{"formula": "SnCdAs2", "sg": "P-4m2", "xc": "LDA", "volume [Å³ per atom]": 27}
{"formula": "P4SeTe5", "sg": "C2/m", "xc": "PET-OMat-S (machine-learned potential)", "formation enthalpy [eV per atom]": 0.2}
{"formula": "MgCdZn3Se5", "sg": "R3m", "xc": "DSH", "calculated E_g (direct) [eV]": 2.569}
{"formula": "Ga12PdY3", "sg": "P4/mmm", "xc": "r2SCAN", "per-atom electron population of the occupied Ga(4p) states": 1.9, "occupied Ga 4p band centre relative to E_F [eV]": -3.58}
{"formula": "Sn5SiC2", "sg": "R3m", "xc": "PET-OMat-S (machine-learned potential)", "elastic modulus C11 [GPa]": 97.70, "elastic modulus C12 [GPa]": 37.14, "elastic modulus C13 [GPa]": 23.79, "elastic modulus C33 [GPa]": 88.32, "elastic modulus C44 [GPa]": -2.87}
{"formula": "scheelite-type VYO4", "experiment": "VYO4 (I41/amd): volume 13.28 Å³/atom (diffraction)", "xc": "r2SCAN", "volume [Å³ per atom]": 12}
{"formula": "zinc-blende BeS", "xc": "DD-r²SCANH", "lowest direct band-to-band transition energy minus band gap in DD-r2SCANH [eV]": 2.79}
{"formula": "Ga3Sr3Ge2SbO14", "sg": "P321", "case": "neutral germanium monovacancy (V_Ge), Ge-rich", "xc": "r2SCAN", "change in total magnetic moment [μ_B]": 0.0}
{"formula": "Co22B6Sb", "sg": "Fm-3m", "xc": "r2SCAN", "plasma energy [eV]": 2.63, "Fermi velocity v_F (rms) [×10⁵ m/s]": 2.22, "interconnect figure of merit ρλ [×10⁻¹⁶ Ω m²]": 21.8, "degree of spin polarization of the current [%]": 74}
{"formula": "Fm-3m MgO(100) on I-42d CuGaS2(110)", "xc": "r²SCAN+rVV10", "work of interfacial separation [J m-2]": 0.438, "shortest distance across the interface [Å]": 1.92, "interface dipole barrier [eV]": -1.23}
{"formula": "CaMnS2O8", "sg": "C2/m", "xc": "r²SCAN+U", "hull distance [meV per atom]": 18, "density [g/cm³]": 3.07}
{"formula": "V3ZrO9", "sg": "Cc", "xc": "r²SCAN+U", "effective DOS N_v (T = 300 K) [per cm³]": 3.4e+20, "energy separation to the next valence band of the same spin [eV]": 0.00, "magnitude of the VBM offset between spin channels [eV]": 2.41}
{"formula": "Rh2ZrHf", "sg": "Cmcm", "xc": "r2SCAN", "remark": "metallic, and in good metals electrons carry most of the heat", "ratio of bulk modulus to shear modulus": 2.93, "longitudinal speed of sound [km s⁻¹]": 4.88, "transverse elastic wave velocity v_t [km s⁻¹]": 2.36, "Debye-averaged speed of sound [km s⁻¹]": 2.65, "θ_Debye [K]": 302, "minimum lattice thermal conductivity [W/mK]": 0.78}
{"formula": "Mg4ZnSn", "sg": "R-3m", "xc": "r2SCAN", "reflectance trough wavelength [nm]": 660, "reflectance R(λ_dip) [%]": 25}
{"formula": "Bi3S4", "sg": "R-3m", "xc": "r²SCAN+rVV10", "average partial charge on bismuth by Bader partitioning [e]": 1.19, "average partial charge on sulfur by Bader partitioning [e]": -0.89}
{"formula": "BaAu2P4", "sg": "Fddd", "case": "Se on P's site", "xc": "DD-RSH-CAM", "remark": "further charges may be stable", "donor level (+/0) above E_v [eV]": 0.64, "donor ionization energy (+/0) [eV]": 0.01}
{"formula": "largely disordered HfV/a-HfO2 interface, with 4.5 interfacial O atoms per nm²", "xc": "r²SCAN with HSE06 band edges", "remark": "a learned potential made the glass; doubtful", "p-type Schottky barrier height [eV]": 4.354}
{"formula": "NbRuO4", "sg": "I41md", "xc": "r2SCAN", "plasma energy [eV]": 0.94, "Fermi velocity v_F (rms) [×10⁵ m/s]": 1.83, "interconnect figure of merit ρλ [×10⁻¹⁶ Ω m²]": 115, "lowest free-carrier plasma energy [eV]": 0.48, "max. plasma freq. [eV]": 1.10, "electrical resistivity times electron mean free path (ρ·λ) for transport along the best axis [×10⁻¹⁶ Ω m²]": 87.7}
{"formula": "Ta2Sr3O8", "sg": "R-3m", "xc": "r2SCAN", "volume [Å³ per atom]": 16}
{"formula": "Pt4Co11Ge", "sg": "I4/mmm", "case": "double counting: fixed, bands: r2scan, kelvin: 600", "xc": "r²SCAN+DMFT at 600 K with a fixed double counting", "magnetic-ion character at the poorer band edge in DMFT, set to 0 if gapless or if a wide band determines the gap [%]": 0.00}
{"formula": "Sr2ScO3I", "sg": "P4/nmm", "xc": "r²SCAN+rVV10", "calculated band gap [eV]": 4.3}
{"formula": "Sc2AsTe", "sg": "P63/mmc", "xc": "r2SCAN", "bulk modulus B_0 [GPa]": 80}
{"formula": "ZrK2RbF7", "sg": "Cm", "xc": "r2SCAN", "hull distance [meV per atom]": 5, "E_coh per atom [eV per atom]": 4.86, "density [g/cm³]": 3.20}
{"formula": "ZnSe", "case": "zinc monovacancy (V_Zn)", "xc": "HSE06", "remark": "the host may rearrange around v_Zn(+1)", "total magnetic moment in charge state +1 [μ_B]": 1}
{"formula": "In3PtPd12", "sg": "P4/mmm", "xc": "r2SCAN", "mean interband ε″ (800–2500 nm)": 56}
{"formula": "Mg2BiLi3O6", "sg": "C2/m", "xc": "r2SCAN", "hole eff. mass (8° from ab-plane normal) [m_0]": 1.3, "hole mass 8° off the a-axis [m_0]": 3.7, "effective hole mass parallel to b [m_0]": 5.5}
{"formula": "NaClF2", "sg": "P63/mmc", "xc": "GAM", "formation enthalpy [eV per atom]": -1.6}
{"formula": "Ag2PHSe4", "sg": "P1", "xc": "r²SCAN+SOC", "spin-splitting energy ΔE (VB) [meV]": 34, "valence-band spin-splitting constant [eV Å]": 0.22, "conduction band spin-splitting energy [meV]": 0.00, "linear spin-splitting coefficient of the conduction band [eV Å]": 0.15}
{"formula": "TcAc2CaO6", "sg": "P21/c", "xc": "r2SCAN", "hull distance [meV per atom]": 0.0, "E_coh per atom [eV per atom]": 6.32, "density [g/cm³]": 7.87, "heat of formation with spin-orbit effects included [eV per atom]": -3.070}
{"formula": "Zr2Y3Sb3", "sg": "P63/mcm", "xc": "PBEsol", "density [g/cm³]": 6.95, "decomposition energy ΔE_d (compound minus competing phases) [meV per atom]": -13, "DOS at the Fermi level [per eV per atom]": 0.54}
{"formula": "AgBrF5", "sg": "P-1", "xc": "r²SCAN+rVV10", "mean Ag Bader volume [Å^3]": 15.6, "mean Br Bader volume [Å^3]": 17.9, "mean F Bader volume [Å^3]": 14.6}
{"formula": "Tl3Bi2SbSe6", "sg": "C2/m", "xc": "r²SCAN+rVV10", "per-atom electron population of the occupied Sb(5s) states": 1.9, "occupied Sb 5s band center relative to the valence band maximum [eV]": -8.54, "per-atom electron population of the occupied Sb(5p) states": 2.4, "per-atom electron population of the occupied Se(4p) states": 4.5, "occupied Se 4p band center relative to the valence band maximum [eV]": -2.84}